formula & space group & case & functional & remark & result & experimental value \\
\hline
tetragonal ordered LiBr$_{0.5}$Cl$_{0.5}$ & No. 115 & - & HSE06 hybrid DFT & - & computed min. direct gap 6.44 eV; computed band-gap energy (incl. SOC) 6.28 eV; computed direct gap E$_{g}$,dir with spin-orbit coupling included 6.28 eV & - \\
rhombohedral Ac$_{3}$AsS$_{3}$ & No. 161 & - & HSE06 hybrid DFT & - & computed min. direct gap 1.77 eV; computed band-gap energy (incl. SOC) 1.68 eV & - \\
monoclinic PbThF$_{6}$ & No. 13 & - & HSE06 hybrid DFT & - & computed min. direct gap 7.28 eV; computed band-gap energy (incl. SOC) 6.57 eV; computed direct gap E$_{g}$,dir with spin-orbit coupling included 6.61 eV & - \\
monoclinic Tl$_{2}$Mn(SO$_{4}$)$_{2}$·6H$_{2}$O & No. 14 & - & HSE06 hybrid DFT & - & computed min. direct gap 4.96 eV; computed band-gap energy (incl. SOC) 4.67 eV & - \\
tetragonal MgP$_{2}$ & No. 96 & - & HSE06 hybrid DFT & - & computed min. direct gap 2.23 eV & - \\
UBa$_2$Cs$_3$Te$_6$ & #12 & - & HSE06 hybrid DFT & - & computed min. direct gap 1.48 eV & - \\
melilite Sr$_{2}$CoGe$_{2}$O$_{7}$ & - & - & HSE06 hybrid DFT & - & computed min. direct gap 3.52 eV & - \\
rhombohedral CaMgZr$_{2}$N$_{4}$ & No. 160 & - & HSE06 hybrid DFT & - & computed min. direct gap 2.31 eV; computed band-gap energy (incl. SOC) 1.68 eV & - \\
BaSr3Mn4O12 & P-6m2 & - & HSE06 hybrid DFT & - & computed min. direct gap 3.48 eV & - \\
BaFe2S3 & Pm & - & r2SCAN meta-GGA & - & computed min. direct gap 1.14 eV & - \\
orthorhombic InI & No. 63 & using the r2SCAN-rVV10 relaxed structure & G₀W₀@r2SCAN, plus r2SCAN's shift by spin-orbit coupling & - & computed min. direct gap 2.00 eV & - \\
monoclinic Rb$_{2}$AcNpSe$_{4}$ & No. 10 & - & HSE06 hybrid DFT & - & computed min. direct gap 2.00 eV & - \\
monoclinic MgVAs$_{2}$O$_{7}$ & No. 14 & - & r2SCAN+U & - & computed min. direct gap 2.19 eV & - \\
triclinic TaTe$_{2}$Br$_{6}$ & No. 2 & - & HSE06 hybrid DFT & - & computed min. direct gap 1.35 eV; computed band-gap energy (incl. SOC) 1.36 eV; computed direct gap E$_{g}$,dir with spin-orbit coupling included 1.41 eV & - \\
monoclinic Na$_{2}$ZnSnO$_{4}$ & No. 7 & - & r2SCAN meta-GGA & - & computed min. direct gap 2.32 eV & - \\
orthorhombic La$_{2}$Al$_{4}$O$_{9}$ & No. 55 & - & HSE06 hybrid DFT & - & computed min. direct gap 5.35 eV; computed band-gap energy (incl. SOC) 5.30 eV & - \\
monoclinic TeO$_{2}$ & No. 14 & - & HSE06 hybrid DFT & - & computed min. direct gap 4.36 eV & TeO2 (alpha-TeO2 (paratellurite), P41212): smallest direct gap 3.79 eV (powder, diffuse reflectance spectroscopy) \\
trigonal LiTlZrBr$_{6}$ & No. 163 & - & HSE06 hybrid DFT & - & computed min. direct gap 3.16 eV; computed band-gap energy (incl. SOC) 2.90 eV; computed direct gap E$_{g}$,dir with spin-orbit coupling included 3.08 eV & - \\
orthorhombic RbGe$_{3}$As$_{3}$ & No. 62 & - & HSE06 hybrid DFT & - & computed min. direct gap 1.78 eV & - \\
rhombohedral AlCrF$_{6}$ & No. 148 & - & HSE06 hybrid DFT & - & computed min. direct gap 5.62 eV & - \\
trigonal NaLiUCl$_{6}$ & No. 163 & - & HSE06 hybrid DFT & - & computed min. direct gap 3.30 eV & - \\
Na2MgSnS4 & P2/m & - & HSE06 hybrid DFT & - & computed min. direct gap 1.87 eV; computed band-gap energy (incl. SOC) 1.63 eV & - \\
triclinic Tm$_{2}$Hf$_{2}$O$_{7}$ & No. 1 & - & HSE06 hybrid DFT & 4f levels left out & computed min. direct gap 5.57 eV & - \\
CdI2-type ZrSe$_{2}$ & - & using the r2SCAN-rVV10 relaxed structure & r2SCANh & - & computed min. direct gap 1.87 eV & smallest direct gap 1.61 eV \\
trigonal Na$_{2}$BaS$_{2}$ & No. 164 & - & HSE06 hybrid DFT & - & computed min. direct gap 4.06 eV; computed band-gap energy (incl. SOC) 4.03 eV & - \\
triclinic BaSrCeZrO$_{6}$ & No. 2 & - & r2SCAN meta-GGA & - & computed min. direct gap 2.63 eV & - \\
tetragonal CaAg$_{2}$O$_{4}$ & No. 88 & - & GW (G₀W₀@r2SCAN) & - & computed min. direct gap 2.55 eV; quasi-particle pole strength at the valence band top 0.68; QP weight at the CBM 0.72; computed band-gap energy (incl. SOC) 2.42 eV; computed direct gap E$_{g}$,dir with spin-orbit coupling included 2.51 eV & - \\
triclinic Bi$_{9}$Si$_{6}$O$_{26}$ & No. 1 & - & HSE06 hybrid DFT & - & computed min. direct gap 2.02 eV; computed band-gap energy (incl. SOC) 1.93 eV & - \\
trigonal Am$_{2}$O$_{2}$S & No. 164 & - & HSE06 hybrid DFT & - & computed min. direct gap 1.68 eV & - \\
zinc-blende BeSe & - & - & B3LYP & - & computed min. direct gap 5.70 eV & smallest direct gap 5.5 eV (zincblende, direct gap at zone centre) \\
TeS2O8 & C2/m & - & HSE06 hybrid DFT & - & computed min. direct gap 3.12 eV; computed band-gap energy (incl. SOC) 3.03 eV; computed direct gap E$_{g}$,dir with spin-orbit coupling included 3.05 eV & - \\
monoclinic Nd$_{2}$MgIrO$_{6}$ & No. 14 & - & HSE06 hybrid DFT & 4f levels left out & computed min. direct gap 1.53 eV & - \\